DFT results

hybrid DFT (HSE06) predicts that MoMgCsCl<sub>6</sub> [P312, no. 149] has a highest Mo on-site moment magnitude within atom-centered spheres of 2.12 Bohr magnetons.

hybrid DFT (HSE06) gives the point defect Pb<sub>As</sub> (site 1 of 2) in Sc<sub>4</sub>As<sub>3</sub>Te [P6<sub>3</sub>/mmc, no. 194] (1/18 substitution) an energy of substitution of 2.8 eV.

DFT (r2SCAN) predicts that SnGaSr<sub>2</sub> [P2<sub>1</sub>/m, no. 11] has a volume per atom of 33 A^3/atom.

DFT (PBEsol) gives ZrPo [P6<sub>3</sub>/mmc, no. 194] a volume per atom of 25 A^3/atom. In the lab, it shows a volume of 24.30 Å³/atom (diffraction).